Simulation summary

Crystal & Space group & System & Theory & Remark & Result & expt. \\
\hline
Th3Pt5 & #189 & - & r²SCAN & - & transport spin polarization (negative if minority spins dominate) 0.0 %; minimum plasma frequency over all directions 2.65 eV; largest principal plasma frequency 4.60 eV; ρ × λ 20.8 10⁻¹⁶ Ω m²; best-axis ρλ product 11.9 10⁻¹⁶ Ω m²; ρ0λ along the worst transport axis 33.1 10⁻¹⁶ Ω m² & - \\
B1 LiF & - & - & GGA-PBE & - & isotropic shear modulus μ (Hill approximation) 46.74 GPa; Hill Young's modulus EH 113.9 GPa; c11 109.9 GPa; c12 46.13 GPa; c44 60.38 GPa & shear modulus = 48.82 GPa (rock salt, 295 K, adiabatic, Hill average from single-crystal constants, ultrasonic pulse), Young's modulus = 110 GPa, C11 = 111 GPa (rock-salt, single crystal, 293 K), C12 = 47.7 GPa (single crystal, 298 K, adiabatic), C44 = 63.64 GPa (NaCl type, single crystal, 298 K, adiabatic) \\
RbNaFe2O4 & #82 & - & r²SCAN & - & D_calc 3.88 g cm⁻³; energy above the convex hull of competing phases 62 meV atom⁻¹; energy of cohesion 4.54 eV per atom & - \\
HfGa5Al2B4 & P-3m1 & wavelength: 532, thickness: 10 & PBEsol, for the best-conducting or the mean polarisation & - & energy ħω_pl of the lowest plasma resonance (highest-conductivity or mean polarisation) 16.97 eV & - \\
MnPd2F6 & #146 & - & r2SCAN+U & - & magnetic moment per atom 0.6 μB per atom & - \\
HoAu7 & Fm-3m & - & vdW-DF3-opt2 & - & D_calc 17.38 g cm⁻³; energy above the convex hull of competing phases 118 meV atom⁻¹; DOS at EF 0.25 per eV per atom & - \\
Mg4As2S & #227 & - & r2SCAN+rVV10, averaged at 300 K & - & mean hole effective mass mh* 0.85 mₑ & - \\
zinc-blende InP & #216 & - & r²SCAN & - & cell volume per atom 26 Å³ per atom & volume = 25.03 Å³/atom (diffraction) \\
GdRhBi & #186 & - & r²SCAN & - & D_calc 11.14 g cm⁻³; energy above the convex hull of competing phases 44 meV atom⁻¹; energy of cohesion 4.67 eV per atom; DOS at EF 0.78 per eV per atom & - \\
TaSbO4 & C2/c & - & HSE & - & calculated direct gap Eg^dir 3.65 eV & TaSbO4 (Pna21): band gap = 3.7 eV (powder, diffuse reflectance) \\
AlSb–GaSb alloy (32% GaSb) doped with Cd to 10^20 cm⁻³ and grown at 400 °C at anion share 0.65 & - & - & VASP (PBEsol with hybrid band edges) & - & log10 hole carrier concentration (cm-3) 19.44; acceptor binding energy 0.0297 eV; thermodynamic supersaturation 0.322 eV & - \\
AgSbI4 & #13 & - & r2SCAN+rVV10 & - & cell volume per atom 37 Å³ per atom & - \\
MnP2O6 & #15 & double counting: following, kelvin: 600 & PBEsol+DMFT at 600 K, paramagnetic & - & calculated energy gap of the paramagnetic state from dynamical mean-field theory 5.4 eV; largest dynamically screened local magnetic moment along a single axis in the paramagnetic phase (DMFT) 4.9 μ_B; largest equal-time local moment along one axis in DMFT 4.88 μ_B & - \\
MgAu & #129 & using the TiAu cell parameters & r²SCAN & - & basal-plane ρλ 8.594 10⁻¹⁶ Ω m²; c-axis resistivity–mean free path product 10.68 10⁻¹⁶ Ω m² & - \\
sulvanite Cu3NbSe4 & - & - & r²SCAN & - & minimum optical phonon frequency ω_min at the Γ point (imaginary modes negative) 76.53 cm⁻¹; mean electronic dielectric constant ε∞ 6.950 & - \\
scheelite-type PbWO4 & - & - & r²SCAN & doubtful: it includes the strain energy of another functional's geometry & heat of formation -2.1 eV per atom & formation enthalpy = -268.1 kcal/mol (stolzite) \\
VTe2 & - & two-dimensional (2D) nanosheet & LDA & - & D(E) averaged from about 0.2 eV below to about 0.2 eV above EF 0.865 states/eV per atom; spin polarization near the Fermi level -12.95 %; largest local spin magnetic moment μ_spin 0.250 μ_B & - \\
K2LiAlH6 & #225 & - & GGA-PBE & - & magnetic moment per atom 0.0 μB per atom & - \\
KInZrBr6 & #146 & gap: HSE06 & the Bethe-Salpeter equation (on r2SCAN's bands) & - & lowest singlet exciton binding energy from the Bethe–Salpeter equation 0.872 eV; energy offset ΔE of the lowest optically bright exciton from the lowest singlet state 22 meV; total oscillator strength of the first bright excitonic transition 0.63 per nm³; oscillator strength f of the lowest-energy bright exciton, maximized over light polarization 1.0 per nm³; singlet–triplet exchange splitting of the lowest exciton 115.9 meV & - \\
VCo2Zn & #225 & transition: Néel & PBE force theorem & - & force-theorem Weiss temperature 117 K; spin-wave bandwidth (magnetic force theorem) 291 meV; magnon speed vm (force theorem) 34.2 km/s & - \\
Ag4Cl5F3 & #6 & - & r²SCAN & - & D_calc 4.35 g cm⁻³; energy above the convex hull of competing phases 34 meV atom⁻¹; energy of cohesion 2.51 eV per atom; DOS at EF 0.34 per eV per atom & - \\
CaCuSi & P-6m2 & - & r²SCAN & - & heat of formation -0.4 eV per atom & - \\
Li4SrN2 & #141 & - & HSE & - & calculated band gap 1.9 eV & - \\
WRe6B3 & #186 & - & r²SCAN & - & magnetic moment per atom 0.0 μB per atom & - \\